First-principles data

MgCaO2 (R-3m) by GGA-PBEsol (remark: without LO-TO splitting) => top zone-centre optical mode 510 cm⁻¹
AuSiAs (R3m), under uniaxial strain of -1.5% in the [11-20] direction by GGA-PBEsol (remark: without LO-TO splitting) => top zone-centre optical mode 488 cm⁻¹
CaZrSiO5 (C2/c) by r2SCAN meta-GGA (remark: has imaginary modes; without LO-TO splitting) => top zone-centre optical mode 972 cm⁻¹
zinc-blende InN, under 5 GPa pressure by GFN1-xTB (tight binding) (remark: without LO-TO splitting) => top zone-centre optical mode 453 cm⁻¹; vs measured: InN (F-43m): highest zone-centre phonon = 457 cm⁻¹ (film, Raman scattering)
NaIn3P2Te2 (P-4m2), in the unit cell of NaIn3P2Se2 by HSE06 hybrid DFT (remark: without LO-TO splitting) => top zone-centre optical mode 345 cm⁻¹
MgZr3C (Pm-3m) by GGA-PBEsol (remark: without LO-TO splitting) => top zone-centre optical mode 580 cm⁻¹
In4As2NP (Cm), +2% uniaxial strain along [001] by GGA-PBEsol (remark: without LO-TO splitting) => top zone-centre optical mode 444 cm⁻¹
HfW2C2 (R-3m) by MACE-MPA-0 (machine-learned potential) (remark: without LO-TO splitting) => top zone-centre optical mode 573 cm⁻¹
BaSrSn2Se4 (P2/m) by r2SCAN+rVV10 (remark: has imaginary modes; without LO-TO splitting) => top zone-centre optical mode 150 cm⁻¹
AgCu5 (R32) by GGA-PBEsol (remark: without LO-TO splitting) => top zone-centre optical mode 246 cm⁻¹
ScZr2Au3Al3 (Amm2) by PET-MAD-S 1.6 (machine-learned potential) (remark: without LO-TO splitting) => top zone-centre optical mode 318 cm⁻¹
Co3Cr4(PO4)6 (P-1) by r2SCAN+U (remark: without LO-TO splitting) => top zone-centre optical mode 1237 cm⁻¹